DFT-r2SCAN run on hexagonal NaLa2C3O9F in #187, T/K = 300 finished: 50% quantile of the κL-weighted phonon frequency distribution for a 100 nm grain size = 69 1/cm, 90% quantile of the κL-weighted phonon frequency distribution for a 100 nm grain size = 197 1/cm
PBEsol+SOC run on Heusler SnPd2Y finished: electron–phonon mass-enhancement parameter λ = 1.43, percentage of the electron-phonon coupling constant λ from the three lowest branches = 84 %, superconducting transition temperature = 5.3 K, superconducting Tc from anisotropic theory = 5.4 K, Tc (McMillan) = 5.0 K, Allen–Dynes Tc = 5.6 K; vs lab value: electron–phonon coupling constant 0.7 (polycrystal, by McMillan's formula, inverted McMillan formula from Tc and the Debye temperature), superconducting temperature 4.9 K
HSE12 run on rhombohedral C5N4 in #161 finished: absorption edge at α = 10 μm⁻¹ = 8.396 eV, reflectivity at 589 nm = 5.964 %, index of refraction n for 589 nm light = 1.646, absorption index k at 589 nm = 0.000, index of refraction n for 193 nm light = 1.880, absorption index k at 193 nm = 0.000
MACE-MPA-0 (machine-learned potential) run on Co2Ni2GaHg3 in Fmmm finished: bulk modulus B = 124 GPa
DFT-r2SCAN run on orthorhombic Ga2GeO5(110) slab in #58 finished: surface ionisation energy = 7.91 eV
r2SCAN shifted to the HSE06 gap run on orthorhombic ScTl2IO8 in #65 finished: calculated absorption onset relative to the band gap = 0.63 eV, optical absorption edge at 10 μm⁻¹ (direct transitions only) = 3.58 eV, direct absorption coefficient at 589 nm = 0.00 per μm, ideal solar cell efficiency for a 0.5 μm thick absorber with direct absorption only = 11.3 %
phonons at Γ and the response to a field (r2SCAN) run on orthorhombic ScHgCsTe3 in #63, temperature: 300, bands: hse06, carriers: holes, doping: 19 finished: ε_static as supplied to AMSET = 25.4, effective polar optical phonon energy ħω_po = 16 meV
r2SCAN+U and HSE06 run on monoclinic double perovskite MnNiLu2O6 finished: position of the strongest infrared absorption band = 471 1/cm, highest infrared intensity among the vibrational modes = 1039 km/mol, total infrared absorption intensity = 8172 km/mol, maximum polar-mode LO frequency ωLO = 695 1/cm
DFT-r2SCAN run on zinc-blende GaP in F-43m, N on P's site next to interstitial H finished: Eb (positive = bound) for (N_P-H_i)^{•} from N_P^{×} + H_i^{•} = 1.07 eV, Eb (positive = bound) for (N_P-H_i)^{×} from N_P^{×} + H_i^{×} = 1.38 eV, Eb (positive = bound) for (N_P-H_i)′ from N_P^{×} + H_i′ = 0.58 eV
DFT-r2SCAN run on tetragonal GaAgCa6 in #139 finished: interband contribution to ε2 at 0.5 eV = 69, interband contribution to ε2 at 0.75 eV = 35, interband contribution to ε2 at 1 eV = 22, interband contribution to ε2 at 1.25 eV = 19, interband contribution to ε2 at 1.5 eV = 11, interband contribution to ε2 at 2 eV = 4.5
DFT-HSE06 run on YFeGe2O7 in C2/m finished: calculated bandgap energy = 4.17 eV
DFT-r2SCAN run on orthorhombic AuRh2La2 in #65 finished: phonon energy at which the cumulative resistivity at 77 K reaches 50% of its total = 5.8 meV